r²SCAN with spin–orbit coupling run on hexagonal YAuGe [P63mc, no. 186], free carriers (electrons) (remark: The undoped crystal's own electrons and holes change the coefficient by 10 μV/K or more up to 10²¹ per cm³ at 300 K, up to 10²¹ at 600 K and up to 10²¹ at 900 K, and the second set's often at heavier doping and lower temperature too. Those values hang on the overlap, and on giving electrons and holes the same relaxation time. r2SCAN can close a real gap. HSE06 gives these bands no gap) finished: highest power factor over relaxation time (300 K) = 19 ×10¹⁰ W/(m K² s), highest power factor over relaxation time (600 K) = 29 ×10¹⁰ W/(m K² s), highest power factor over relaxation time (900 K) = 25 ×10¹⁰ W/(m K² s)
HSE06 hybrid DFT run on thorianite (ThO2), -2.25% axial strain along [111] at fixed cross-section finished: computed band gap = 6.2 eV; vs experimental value: unstrained ThO2 (fluorite (cubic), Fm-3m): band gap 5.4 eV (single crystal, spectroscopic ellipsometry)